Co2P2O7 (P21/c, Z = 2, 293 K, diffraction) by measurement -> unit cell volume 235.8 Å³
Co2CuS4 (Fd-3m, Z = 8, diffraction) by measurement -> unit cell volume 846.1 Å³
Cs4U2V2O13 (Pmmn, Z = 2, diffraction) by measurement -> unit cell volume 812.8 Å³
Ca5(PO4)3F (fluorapatite, P63/m, Z = 2, powder) by measurement -> unit cell volume 522.9 Å³
CeP (Fm-3m, Z = 4, diffraction) by measurement -> unit cell volume 205.1 Å³
DyInPd2 (Fm-3m, Z = 4, diffraction) by measurement -> unit cell volume 303.5 Å³
SrSn2As2 (R-3m, hexagonal axes, Z = 3, 295 K, powder X-ray diffraction) by measurement -> unit cell volume 408.4 Å³
PrB3O6 (C2/c, 40 atoms per cell, diffraction) by measurement -> unit cell volume 409.4 Å³
Rh3Ti (Cu3Au type, Pm-3m, Z = 1) by measurement -> unit cell volume 55.83 Å³
Nd (hexagonal ABAC, P63/mmc, 4 atoms per cell, 293 K) by measurement -> unit cell volume 136.8 Å³
YOBr (P4/nmm, 6 atoms per cell) by measurement -> unit cell volume 121.4 Å³
SrTiO3 (Pm-3m, Z = 1, single crystal, blue crystal, Ti3+ rich) by measurement -> unit cell volume 59.33 Å³
ZnC6O4N18H18Cl2 (P3, Z = 1, 296 K, diffraction) by measurement -> unit cell volume 475.8 Å³
SnNMn3 (cubic, Pm-3m, Z = 1, 298 K) by measurement -> unit cell volume 66.92 Å³
CaC12O8N6H26Br2 (P-1, 55 atoms per cell, 295 K, diffraction) by measurement -> unit cell volume 561.1 Å³
Au3Y3Sb4 (Au3Y3Sb4 type, I-43d, Z = 4) by measurement -> unit cell volume 947.3 Å³
SnS (Pnma, Z = 4, diffraction) by measurement -> unit cell volume 194.5 Å³
Mn2TiO4 (tetragonal, P4122, Z = 4) by measurement -> unit cell volume 326 Å³
CoF3 (R-3c, hexagonal axes, 24 atoms per cell, diffraction) by measurement -> unit cell volume 290.3 Å³
LaZnGe (P63/mmc, Z = 4, polycrystal, Guinier powder X-ray diffraction) by measurement -> unit cell volume 276.7 Å³
TiO2 (I41/amd, Z = 4, diffraction) by measurement -> unit cell volume 136.3 Å³
AgBiSCl2 (Cmcm, 20 atoms per cell, diffraction) by measurement -> unit cell volume 480.5 Å³
LaPb3 (Pm-3m, 4 atoms per cell, diffraction) by measurement -> unit cell volume 118.1 Å³
PuSb (NaCl type, Fm-3m, 8 atoms per cell) by measurement -> unit cell volume 242.7 Å³